Calculated properties

In experiments on EuZrS3 (Pnma), the optical gap is 1.09 eV (at an unstated temperature, by ultraviolet-visible-near-infrared spectroscopy). Calculations on EuZrS3 in Pnma with hybrid DFT (HSE06) yield a calculated band gap of 0.95 eV.

With DFT (r2SCAN), we obtain for Ba2Fe4AsP3 in Amm2 a plasma frequency of 1.18 eV, a rms Fermi velocity of 3.07 ×10⁵ m/s, a resistivity times mean free path of 113 ×10⁻¹⁶ Ω m², a lowest plasma frequency of 1.10 eV, a highest plasma frequency of 1.23 eV and a resistivity times mean free path along best axis of 99.0 ×10⁻¹⁶ Ω m².

Calculations on Sc2Co2Sn in Immm with DFT (r2SCAN) yield an absorption of a small sphere in water (400 to 700 nm) of 15 μm²/μm³ and an absorption of a small sphere in water (700 to 1350 nm) of 5.1 μm²/μm³.

With r2SCAN+rVV10 shifted to the HSE06 gap, we obtain for C17H11BCl2F2N2O2 in P-1 a refractive index at long wavelengths of 1.99, an electronic permittivity of 3.94, a refractive index at 589 nm of 2.63, a birefringence at long wavelengths of 0.635, a birefringence at 589 nm of 1.967 and an onset of direct absorption at 1 per μm of 2.23 eV.

Calculations on BaZnGeSe4 in Ama2 with r2SCAN+rVV10 yield an electrons per atom (filled shells, Ba 5p) of 6.0, a band centre from the valence band top (filled shells, Ba 5p) of -12.12 eV, an electrons per atom (filled shells, Zn 3d) of 10, a band centre from the valence band top (filled shells, Zn 3d) of -5.96 eV, an electrons per atom (filled shells, Ge 4s) of 1.3 and a band centre from the valence band top (filled shells, Ge 4s) of -9.14 eV.

With DFT (r2SCAN), we obtain for Mo2CrGa in Ama2 a shear modulus of 115 GPa, a Young's modulus of 287 GPa, a Poisson ratio of 0.25, a density of 9.09 g/cm³, a hydrostatic bulk modulus of 189 GPa and a universal anisotropy index of 0.14.

Calculations on C18H33N3O5 in P1 with r2SCAN+rVV10 yield a mean Bader basin volume (C) of 7.9 Å³, a mean Bader basin volume (H) of 6.6 Å³, a mean Bader basin volume (O) of 16.4 Å³ and a mean Bader basin volume (N) of 13.2 Å³.

With DFT (r2SCAN), we obtain for CuAg9Au2 in P-1 a resistivity times mean free path along worst axis of 11.5 ×10⁻¹⁶ Ω m².

Calculations on MnTiO4 in P2/c with hybrid DFT (HSE06) yield a calculated least direct gap of 3.09 eV.

With r2SCAN+rVV10, we obtain for rhombohedral graphite (carbon) (uniaxial strain ε = +1% along [11-20]) a lowest optical phonon at the zone centre (negative if imaginary) of 881.8 cm⁻¹.

Calculations on the (1 0 0) Tl3HgBr5 surface in I4/mcm with DFT (r2SCAN) yield a surface energy of 0.13 J/m2.

With DFT (r2SCAN), we obtain for Cd2SiO4 in Fddd (at 300 K) a frequency below which heat is carried (50%) of 50 cm-1 and a frequency below which heat is carried (90%) of 164 cm-1.

Calculations on FeVTe2 in Pmna with r2SCAN+rVV10 yield a net moment of 0.00 μB/atom.

With rev-vdW-DF2, we obtain for MgAs4S8 in P-1 a density of states within about 0.4 eV of the Fermi level of 0.322 states/eV per atom.

Calculations on YOs2Si2 in I4/mmm with DFT (r2SCAN) yield a unscreened plasma energy of free electrons of 4.77 eV, a least unscreened plasma energy over polarisations of 4.37 eV, a lowest plasmon of 20.70 eV, a sunlight absorbed by an opaque piece of 48 %, a daylight through a 10 nm film of 45 % and a width of hyperbolic range of 0.00 eV.

Calculations on Mg2ZnBN3 in P63/mmc with hybrid DFT (HSE06) yield a calculated least direct gap of 2.08 eV and a calculated band gap with spin-orbit coupling of 2.06 eV.

Calculations on Zr3Mn2In in P4/mmm with DFT (r2SCAN) yield a quadrupole coupling size (In) of 210 MHz and a highest NQR line (In) of 34.9 MHz.

With r2SCAN with HSE06's shift, we obtain for amorphous C38B34Si28 at 2.035 g/cm³ (remark: a learned potential made the glass; this method failed a lab check: refractive index) a refractive index at 633 nm of 2.865.

Calculations on Fischer's salt (K3Co(NO2)6) with r2SCAN+U yield an elastic constant (C11) of 60.4 GPa, an elastic constant (C12) of 10.1 GPa and an elastic constant (C44) of 10.9 GPa.

Calculations on CsInSb4 in Pnma with r2SCAN+rVV10 yield a density of 5.38 g/cm³, an energy above competing phases of -17 meV/atom and a cohesive energy of 2.76 eV/atom.

With hybrid DFT (HSE06), we obtain for RuCd3Zn4Sn8Sb16 in I-4 a calculated band gap of 0.00 eV.

Calculations on BaB2C2 in P4/mbm with DFT (r2SCAN) yield a plasma frequency of 0.56 eV, a rms Fermi velocity of 2.03 ×10⁵ m/s, a resistivity times mean free path of 334 ×10⁻¹⁶ Ω m², a lowest plasma frequency of 0.52 eV, a highest plasma frequency of 0.58 eV and a resistivity times mean free path along best axis of 319 ×10⁻¹⁶ Ω m².

Calculations on BaN4 in Pnma with DFT (r2SCAN) yield a volume of 16.4 Å³/atom.

Calculations on the (0001) surface of Pt3P2S8 in P-3m1 with DFT (r2SCAN) yield a surface ionization energy of 6.47 eV.